First-principles data

Ti (Im-3m) by WC -> mean atomic volume 16.5 Å³ per atom [experiment: volume = 17.68 Å³/atom (298 K, diffraction)]
CrB-type VB by LDA (VWN) -> average DOS within approximately ±0.2 eV of the Fermi level 0.301 states/eV per atom, mean Fermi velocity ⟨v_F⟩ 3.898 10⁵ m/s
Ca2CuZn2P3 (P63/mmc) by r²SCAN -> ρ_calc 4.07 g/cm^3, ΔE vs. competing phases -1 meV/atom, crystal binding energy relative to isolated atoms 3.55 eV per atom
MnSi(BO3)2 (R-3), start: r²SCAN by spin-polarised G0W0 from r2SCAN (with PBEsol+U's spin-orbit coupling added) -> r2SCAN+G0W0 band gap with SOC 7.52 eV, exchange splitting of the conduction band edge from G0W0 on top of r2SCAN including spin-orbit coupling 0.00 eV, position of the lowest empty d state relative to the CBM from r²SCAN-based G₀W₀ with spin-orbit coupling 0.19 eV
matlockite-type BaFCl (P4/nmm), at 3 GPa by GGA-PBEsol -> bulk elastic modulus 62 GPa [experiment: BaFCl (P4/nmm) at ambient pressure: bulk modulus = 62 GPa]
Sr2Pt3O8 (C2/m) by r²SCAN -> mean atomic volume 14.1 Å³ per atom
HfNiGe (F-43m), -3.6% biaxial strain in the (001) plane by LDA (VWN) -> electron effective mass m* 0.67 mₑ
LiGe2 (Cmcm) by r2SCAN, from the optical spectrum -> conduction-electron plasma energy 6.17 eV